With r2SCAN+rVV10, we obtain for Ga2Mg2S5 (space group P-3m1) a mean electron mass of 0.25 electron masses.

With r2SCAN+rVV10, we obtain for BiSn2Sr (space group P4/mmm) a plasma frequency of 6.93 eV, a rms Fermi velocity of 9.56 ×10⁵ m/s, a resistivity times mean free path of 10.7 ×10⁻¹⁶ Ω m², a lowest plasma frequency of 6.30 eV, a highest plasma frequency of 8.06 eV and a resistivity times mean free path along best axis of 8.32 ×10⁻¹⁶ Ω m².

Calculations on Sn2Ga2La5 (space group Cmce) with r²SCAN yield a states at Fermi level with spin-orbit coupling of 0.64 per eV per atom.

With r2SCAN+rVV10, we obtain for NaTlAgCl3 (space group P21/m) a field gradient Vzz (Ag) of -2.19 ×10²¹ V/m² and a field gradient's asymmetry (Ag) of 0.29.

Calculations on Nb2CrSe4 (space group C2/m) with r²SCAN yield a net moment of 0.00 μB per atom.

Calculations on Ga2PdRu (space group P4/mmm) with r²SCAN yield a volume of 13.9 Å³ per atom.

Calculations on InMgSm (space group P-62m) with r2SCAN + spin-orbit coupling (remark: The undoped crystal's own electrons and holes change the coefficient by 10 μV/K or more up to 10²⁰ per cm³ at 300 K, up to 10²¹ at 600 K and up to 10²¹ at 900 K, and the second set's often at heavier doping and lower temperature too. Those values, of which some even have their sign reversed, hang on the overlap, and on giving electrons and holes the same relaxation time. r2SCAN can close a real gap. In the DFT code and without spin-orbit coupling, HSE06 gives these bands no gap) yield a undoped Seebeck coefficient with scattering by density of states (300 K) of 12 μV/K, a undoped Seebeck coefficient with scattering by density of states (600 K) of 15 μV/K and a undoped Seebeck coefficient with scattering by density of states (900 K) of 12 μV/K.

With r²SCAN, we obtain for SnAlAg2 (space group P4/mmm) a mean Bader basin volume (Ag) of 20.8 Å³, a mean Bader basin volume (Al) of 11.3 Å³ and a mean Bader basin volume (Sn) of 24.0 Å³.

Calculations on Ag2AlF6 (space group P21/c) with r²SCAN yield a density of 4.69 g/cm³.

Measurements on In5As3P2 (alloy, F-43m) find a band gap of 0.79 eV (film, 77 K, photoluminescence). With HSE, we obtain for In5As3P2 (space group Imm2) a computed least direct gap of 0.78 eV.

Calculations on SnInAu2Pt2Th2 (space group P-3m1) with GGA-PBEsol yield a net moment of 0.00 μB per atom.

With HSE, we obtain for Sr5Ca3Si4 (space group Pm) a lattice constant a of 8.118 Å, a lattice constant b of 4.981 Å and a lattice constant c of 9.241 Å.

With r²SCAN, we obtain for CuTaGe2 (space group P4/nmm) a states at the Fermi level per eV per atom of its element (Ta 5d) of 0.56, a states at the Fermi level per eV per atom of its element (Cu 3d) of 0.049, a states at the Fermi level per eV per atom of its element (Ge 4s) of 0.030 and a states at the Fermi level per eV per atom of its element (Ge 4p) of 0.11.

Calculations on Y2La2O (space group P4/mmm) with r2SCAN+rVV10 yield a reflectance (450 nm) of 58 %, a reflectance (550 nm) of 63 %, a reflectance (633 nm) of 62 % and a reflectance (650 nm) of 62 %.

Calculations on LaZn10Al2 (space group Fmmm) with r²SCAN (remark: metallic, and in good metals electrons carry most of the heat) yield a bulk over shear modulus of 1.63, a longitudinal sound speed of 4.84 km/s, a transverse sound speed of 2.81 km/s, a mean sound speed of 3.12 km/s, a Debye temperature of 368 K and a minimum lattice thermal conductivity of 0.91 W/(m K).

With HSEsol, we obtain for Li2Ca2BrCl5 (space group P1) a computed smallest direct gap of 6.584 eV.

With GGA-PBEsol, we obtain for a PtPd2Ge2(100) slab (space group Cmc2_1) (7.6-Å-thick slab) a surface energy of 1.38 J/m².

Calculations on zinc-blende BePo with HSE yield a computed band gap of 2.24 eV.

With r2SCAN+U, we obtain for Mg5NiPt2O8 (space group P4/mmm) a largest atomic moment of 1.58 μB, a magnetisation of 0.00 T, a size of the spin polarisation at Fermi level of 0.00 % and a lead of parallel spins over the best other order of -29 meV per magnetic atom.

With r2SCAN+rVV10 with HSE06 band edges, we obtain for the rhombohedral RbIO3(11-20)/cubic PbSe(110) interface a valence offset (film less substrate) of -2.85 eV.

With GGA-PBEsol, we obtain for SnSiP2 (space group I-42d) (on the lattice of ZnSiP2) (remark: without LO-TO splitting) a top optical phonon of 581 cm⁻¹.

With HSE, we obtain for Pb6YSr (space group Fm-3m) (remark: doubtful) an energy of mixing from YPb3 and SrPb3 in the Pm-3m structure of 0.404 meV/atom.

Calculations on the (100) surface of rock-salt LaS (space group Fm-3m) (ending in LaS over LaS) with r2SCAN+rVV10 yield a tensile surface stress averaged over directions of 1.4 N/m.

With r2SCAN + spin-orbit coupling, we obtain for hole carriers in HfBa2O4 (space group I4/mmm) a Seebeck coefficient at 900 K (doping 1e+18 per cm³) of 821 μV/K, a Seebeck coefficient at 900 K (doping 1e+19 per cm³) of 623 μV/K, a Seebeck coefficient at 900 K (doping 1e+20 per cm³) of 425 μV/K and a Seebeck coefficient at 900 K (doping 1e+21 per cm³) of 230 μV/K.

With r²SCAN, we obtain for Cu4Sm3Ge4 (space group Immm) a mean Bader basin volume (Sm) of 18.2 Å³, a mean Bader basin volume (Cu) of 14.8 Å³ and a mean Bader basin volume (Ge) of 21.6 Å³.

With r²SCAN, we obtain for Zn5Ba2Si3 (space group P4mm) a unscreened plasma energy of free electrons of 3.61 eV, a least unscreened plasma energy over polarisations of 2.11 eV, a lowest plasmon of 12.18 eV, a sunlight absorbed by an opaque piece of 47 %, a daylight through a 10 nm film of 21 % and a width of hyperbolic range of 0.00 eV.

With r²SCAN, we obtain for MgTi3Zn6 (space group P21/m) a mean Bader basin volume (Mg) of 5.8 Å³, a mean Bader basin volume (Ti) of 12.2 Å³ and a mean Bader basin volume (Zn) of 18.5 Å³.

With r2SCAN+U, we obtain for MnCuO2 (space group C2/m) a percent change of axes for 1 percent of volume (a) of 0.70, a percent change of axes for 1 percent of volume (b) of 0.25 and a percent change of axes for 1 percent of volume (c) of 0.10.

With PBE0, we obtain for Ti on Hf's site next to Zr on Hf's site in monoclinic HfO2 (space group P21/c) a binding energy (positive if they attract) (Ti_Hf(+1) + Zr_Hf(0) → Ti_Hf–Zr_Hf(+1)) of -0.01 eV, a binding energy (positive if they attract) (Ti_Hf(0) + Zr_Hf(0) → Ti_Hf–Zr_Hf(0)) of 0.01 eV, a binding energy (positive if they attract) (Ti_Hf(-1) + Zr_Hf(0) → Ti_Hf–Zr_Hf(-1)) of 0.02 eV and a binding energy (positive if they attract) (Ti_Hf(-2) + Zr_Hf(0) → Ti_Hf–Zr_Hf(-2)) of 0.06 eV.

With PET-MAD-S 1.6 (machine-learned potential), we obtain for AuCs2F (space group Cmcm) (remark: without LO-TO splitting) a top optical phonon of 211 cm⁻¹.

Calculations on Ti2BaO5 (space group C2) (temperature: 100) with Boltzmann equation in r2SCAN yield a mean lattice thermal conductivity at 100 K by the Boltzmann equation in r2SCAN of 8.60 W/(m K), a lattice thermal conductivity in its worst direction at 100 K by the Boltzmann equation in r2SCAN of 7.40 W/(m K), a ratio of the best direction's lattice thermal conductivity to the worst's at 100 K by the Boltzmann equation in r2SCAN of 1.26, a mean width of the phonons, as a share of their frequency, at 100 K by the Boltzmann equation in r2SCAN of 0.81 % and a share of the lattice thermal conductivity that is tunnelling between modes at 100 K by the Boltzmann equation in r2SCAN of 1.80 %.

Calculations on arsenic substituting for germanium (As_Ge) in Ca2Ge (space group Pnma) (growth conditions most conducive to defect formation) with r2SCAN with HSE06 band edges yield a formation energy with Fermi level in mid gap of 0.06 eV.